When hexagonal TaVCN (P-6m2, No. 187) is calculated with LDA, the formation energy is -1.0 eV per atom.
When NaLi2P2 (I4/mmm) is calculated with anisotropic Eliashberg theory in PBEsol, the superconducting temperature by anisotropic Eliashberg theory is 0.0 K.
When orthorhombic BaDy2NiO5 (Immm, No. 71) is calculated with PBE (remark: 4f moments left out), the largest atomic moment is 1.38 μB, the magnetisation is 0.00 T and the lead of parallel spins over the best other order is -143 meV per magnetic atom.
As measured, Fe3C (Pnma) has a density of 7694 kg/m³ (298 K). When ε-iron carbide is calculated with r2SCAN, the density is 7.33 g/cm³, the energy above competing phases is 149 meV/atom, the cohesive energy is 5.25 eV/atom and the states at Fermi level is 0.57 per eV per atom.
We ran r²SCAN+D4 on monoclinic hafnium carbodiimide (Hf(CN2)2) (C2/m, No. 12) and found that its density is 4.84 g/cm³ and its energy above competing phases is 96 meV/atom.
We ran PBEsol on Heusler AuAgZn2 and found that its calculated band gap is 0.0 eV.
When tetragonal CsK4Bi2I (P4/mmm, No. 123) is calculated with PBE, the density is 3.31 g/cm³, the energy above competing phases is 120 meV/atom, the cohesive energy is 1.88 eV/atom and the states at Fermi level is 0.40 per eV per atom.
We ran PBE on orthorhombic strontium magnesium fluoride (SrMgF4) (Cmc2_1, No. 36) (+2% biaxial strain in the (001) plane) and found that its energy relative to the unstrained cell is 2.803 meV/atom and its mean in-plane stress, positive in tension is 1.897 GPa.
We ran optB88-vdW on rhombohedral nickel monoaluminide (NiAl) (R-3m, No. 166) and found that its density of states within about 0.2 eV of the Fermi level is 0.389 states/eV per atom and its mean Fermi velocity is 6.573 10⁵ m/s.
We ran r2SCAN on orthorhombic KHgCd (Ima2, No. 46) and found that its formation energy is -0.2 eV per atom.
We ran HSE06 on rhombohedral Li2Cu2ThS4 (R-3m, No. 166) and found that its calculated band gap is 0.8 eV.
We ran r2SCAN on Rb2KAgF6 (P21/c) and found that its volume is 18 Å³ per atom.
Experimentally, RbH2PO4 (I-42d) has a formation enthalpy of -1562.9 kJ/mol, or -2.0248 eV/atom (298 K). When tetragonal rubidium dihydrogen phosphate (RbH2PO4) (I-42d, No. 122) is calculated with r2SCAN, the formation energy is -1.9 eV per atom.
We ran r2SCAN on the (100) surface of MoGaAs (I4mm) (8.2 Å film) (remark: doubtful: it includes the strain energy of another functional's geometry) and found that its surface energy is 1.9 J/m².
We ran r2SCAN on rhombohedral GdYTi3N5 (R3m, No. 160) and found that its shear modulus is 154 GPa and its Young's modulus is 378 GPa.
Experimentally, Ca2CoSi2O7 (P-421m) has an ordered moment of 3.1 μB (melilite (averaged tetragonal structure), single crystal, for Co, 2 K, single-crystal neutron diffraction). When Ca2CoSi2O7 (P-421m) is calculated with r2SCAN, the largest atomic moment is 2.44 μB, the magnetisation is 0.00 T and the lead of parallel spins over the best other order is -6 meV per magnetic atom.